Task: estimate the DFT-HSE06 result for a neutral Vac_Ga center in Al4 As1 Ga1 P4 [I-4, #82] (40-atom supercell).
Answer: calculated max. energy gap near EF 1.177 eV, calculated energy separation between the highest filled and lowest empty states 0.900 eV, net spin magnetization integrated over the cell 3 Bohr magnetons and largest on-site spin moment 0.366 Bohr magnetons

Task: estimate the DFT-HSE06 result for a 2D sheet of Ge2 Pt1 S2 Te2.
Answer: calculated max. energy gap near EF 1.451 eV and calculated energy separation between the highest filled and lowest empty states 1.451 eV

Task: estimate the DFT-HSE06 result for In substituting for Cd (site 5 of 5) in Cd5HgSe5Te [Cm] (1 in 15).
Answer: calculated max. energy gap near EF 0.714 eV and calculated energy separation between the highest filled and lowest empty states 0.000 eV

Q: What does vdW-DF3-opt2 give for a Se_O center (4-fold site) in M'-yttrium tantalate (3.12% Se-doped)?
A: The calculated max. energy gap near EF is 3.328 eV and the calculated energy separation between the highest filled and lowest empty states is 3.328 eV.
As measured, YTaO4 (P2/c) has an optical gap of 5.1 eV (at an unstated temperature, from absorption and luminescence, on a powder).

Q: What does r²SCAN0 give for Ge1 Sn1 [P-6m2, #187] (remark: doubtful)?
A: The calculated max. energy gap near EF is 0.631 eV and the calculated energy separation between the highest filled and lowest empty states is 0.631 eV.